[r2SCAN] NiPtP (Pmn21): states at the Fermi level = 0.37 per eV per atom
[r²SCAN+rVV10 shifted to the HSE06 gap] C13H10CdFNO5 (P-1): refractive index at long wavelengths = 1.74, electronic permittivity = 3.04, refractive index at 589 nm = 1.78, birefringence at long wavelengths = 0.354, birefringence at 589 nm = 0.392, Abbe number = 24
[r2SCAN] Ba4Nb2WO12 (R3m, #160): refractive indices for light polarised (across c) = 2.187, refractive indices for light polarised (along c) = 2.059
[r²SCAN+U] Fe2Ti2O7 (Cm, #8): gain of the lowest order found, collinear or not, over the try's own = 17.6 meV per magnetic atom, gain of a non-collinear order with the crystal held = 15.1 meV per magnetic atom, angle between the nearest spins that lie on no one line = 90 °, gain of a non-collinear order over the lowest collinear one = 17.6 meV per magnetic atom, gain of a non-coplanar order over the lowest flat or collinear one = 0.0 meV per magnetic atom, lead of the lowest order, collinear or not, over parallel spins = 240 meV per magnetic atom
[r²SCAN+rVV10 with HSE06 band edges] Ba2ZnBi2 (Ibam, #72), Li substitutional on Zn: transition level above valence band (0/-1) = 0.01 eV, transition level below conduction band (0/-1) = 0.54 eV
[HSE06 + spin-orbit coupling] ordered Cd0.75Zn0.25Te (P-43m, #215), hole carriers: Seebeck coefficient at 300 K (doping 1e+18 per cm³) = 469 μV/K, Seebeck coefficient at 300 K (doping 1e+19 per cm³) = 274 μV/K, Seebeck coefficient at 300 K (doping 1e+20 per cm³) = 108 μV/K, Seebeck coefficient at 300 K (doping 1e+21 per cm³) = 30 μV/K
[AM05] hexagonal close-packed Zn: isotropic shear modulus = 47.5 GPa, isotropic Young's modulus = 119 GPa, isotropic Poisson's ratio = 0.258, elastic constant C11 = 209 GPa, elastic constant C12 = 54.1 GPa [observed: shear modulus 43.4 GPa (293 K), Young's modulus 94 GPa (polycrystal, isotropic), Poisson's ratio 0.249 (hcp, polycrystal, 293 K), C11 163.68 GPa (hcp, single crystal, 295 K, adiabatic), C12 36.4 GPa (single crystal, 300 K)]
[r2SCAN] PuZn2P2 (P-3m1): states at the Fermi level per eV per atom of its element (Pu 6d) = 0.18, states at the Fermi level per eV per atom of its element (Pu 5f) = 0.59, states at the Fermi level per eV per atom of its element (Zn 3d) = 0.003, states at the Fermi level per eV per atom of its element (P 3p) = 0.039
[r2SCAN] V2Mo3O14 (P2_1/m, #11): density = 3.95 g/cm³, energy above competing phases = 23 meV/atom, cohesive energy = 5.67 eV/atom
[r2SCAN] Fe3Sn (Pm-3m, #221): unscreened plasma energy of free electrons = 5.79 eV, lowest plasmon = 16.72 eV, plasmonic quality −ε1/ε2 at 633 nm = 0.57, sunlight absorbed by an opaque piece = 36 %, daylight through a 10 nm film = 30 %, mean interband ε2 from 800 to 2500 nm = 29
[PBEsol] RbIrTe2 (P6_3/mmc, #194), using the CsIrTe2 cell parameters: lowest optical phonon at the zone centre (negative if imaginary) = 21.14 cm⁻¹
[r2SCAN] K2ZrOsO6 (Fm-3m, #225): states at Fermi level with spin-orbit coupling = 0.31 per eV per atom, cohesive energy with spin-orbit coupling = 5.45 eV/atom